| crystal | symmetry | case | experimental value | functional | remark | result |
|---|---|---|---|---|---|---|
| rhombohedral In3Se2 | #166 | start: PBEsol | - | G0W0@PBEsol | - | electron lifetime at 2 eV (G0W0 on PBEsol) 12.1 fs; inelastic mean free path λ for electrons at 2 eV from one-shot GW with a PBEsol starting point 8.7 nm; hole lifetime at 2 eV (G0W0 on PBEsol) 8.6 fs; PBEsol+G₀W₀ inelastic mean free path (IMFP) of 2 eV holes 4.1 nm; inelastic mean free path λ for electrons at 5 eV from one-shot GW with a PBEsol starting point 1.6 nm |
| orthorhombic Cu6Ni6Sc | #71 | - | - | r²SCAN | - | electronic DOS at the Fermi energy 0.60 per eV per atom |
| trigonal Na6OTe2 | #164 | - | - | r²SCAN | - | cell volume per atom 23.2 Å³ per atom |
| orthorhombic HfCuKSe2S | #63 | - | - | r²SCAN | without LO-TO splitting | highest optical phonon frequency at Γ 319 cm⁻¹ |
| rhombohedral Rh4Hf2MgLi | #166 | - | - | r²SCAN | - | dip position in the reflection spectrum 540 nm; reflectance at the dip 32 % |
| tetragonal PdK2Br2Cl4 | #139 | - | - | r²SCAN+rVV10 shifted to the HSE06 gap | - | ordinary refractive index at 589 nm 2.41; refractive index nc at 589 nm 2.84 |
| tetragonal Fe4TiSi3 | #123 | - | - | r²SCAN | - | bandgap pressure coefficient αP 1.4 meV/GPa; calculated band-gap deformation potential dE_g/d ln V -0.37 eV; calculated hydrostatic deformation potential of the lowest direct gap (dE/d ln V) -0.42 eV; incompressibility K 264 GPa |
| Cu2MgSiSe2S2 | C2 | at 300 K | - | r²SCAN | - | a-axis lattice thermal conductivity 4.5 W m⁻¹ K⁻¹; LTC along the b-axis 4.5 W m⁻¹ K⁻¹; lattice thermal conductivity κl in the c direction 4.8 W m⁻¹ K⁻¹ |
| Hf6Al2N | Fm-3m | - | - | r²SCAN | - | modulus of elasticity in shear 49.3 GPa; elastic modulus 132 GPa; Poisson's coefficient ν 0.34; ρ 11.3 g/cm3; incompressibility K 138 GPa; elastic anisotropy (universal index) 2.2 |
| tetragonal SCBO (SrCu2(BO3)2) | #121 | - | volume = 12.21 Å³/atom (100 K, diffraction) | r²SCAN | - | cell volume per atom 12.3 Å³ per atom |
| magnesium oxide (MgO) | - | Ti dopant on a Mg site adjacent to a F dopant on an O site (Ti_Mg–F_O) | - | HSE06 | at or just beyond a band edge in HSE06 | trap level Et − Ev (0/-) 6.83 eV; trap depth Ec − Et (0/-) -0.28 eV |
| TaTi2Fe | Ama2 | - | - | r²SCAN+rVV10 | doubtful: the cells may differ in a second way, such as a distortion that only some of them made, so their differences needn't come from the stated change | E_mix (ref. Ta3Fe and Ti3Fe, both Pm-3n) -16.22 meV atom⁻¹ |
| melt-quenched amorphous Hf33.33O66.67 | - | Pt in an interstitial position (Pt_i), site-averaged | - | HSE06 | this method failed its lab check; a learned potential made the glass | trap level Et − Ev (+/0) 2.28 eV; trap depth Ec − Et (+/0) 3.34 eV; trap level Et − Ev (0/-) 4.63 eV; trap depth Ec − Et (0/-) 0.99 eV; trap level Et − Ev (4+/2+) 1.19 eV; trap depth Ec − Et (4+/2+) 4.43 eV |
| Mg3BN3 | P4/mmm | - | - | r²SCAN | - | static k value 13.2 |
| BaSrSe2O8 | P-3m1 | - | - | r²SCAN | - | ρ 3.793 g/cm3; nearest-neighbor distance averaged over all atoms 1.810 Å; cell parameter a 5.662 Å; lattice constant c 8.055 Å; average distance from Se to its 4 nearest neighbors 1.643 Å |
| tetragonal Pt4Mg4Sc5 | #87 | - | - | r²SCAN | metallic, and in good metals electrons carry most of the heat | ratio of bulk to shear moduli (K/G) 4.13; longitudinal speed of sound 4.09 km/s; speed of sound (transverse waves) 1.75 km/s; mean sound speed 1.98 km/s; ΘD 219 K; minimum lattice thermal conductivity 0.59 W m⁻¹ K⁻¹ |